Computed values

Ca₂LaZn₂ (space group P4/mbm)
functional: r2SCAN meta-GGA
magnitude of the La quadrupole coupling constant: 24.7 MHz
highest pure quadrupole resonance frequency of lanthanum: 5.29 MHz
electric field gradient Vzz at Zn: -3.84 ×10²¹ V/m²
asymmetry parameter η of the Zn EFG tensor: 0.75
magnitude of the Zn quadrupole coupling constant: 11.3 MHz
highest pure quadrupole resonance frequency of zinc: 3.12 MHz

C₆Cs₂FeLiN₆ (space group Fm3̄m)
functional: r2SCAN meta-GGA
highest pure quadrupole resonance frequency of nitrogen: 3.18 MHz

Ba₂GdInTe₅ (space group Cmc2₁)
functional: PBE0
unit cell dimension a: 4.566 Å
unit-cell parameter b: 20.576 Å
unit-cell parameter c: 14.237 Å
lab value: a = 4.501, b = 20.064, c = 14.078 Å (153 K, diffraction, on the paper's own axes)

Lu3Si5 on SiGe(001)
functional: r2SCAN meta-GGA
energy per unit interface area: 0.827 J/m^2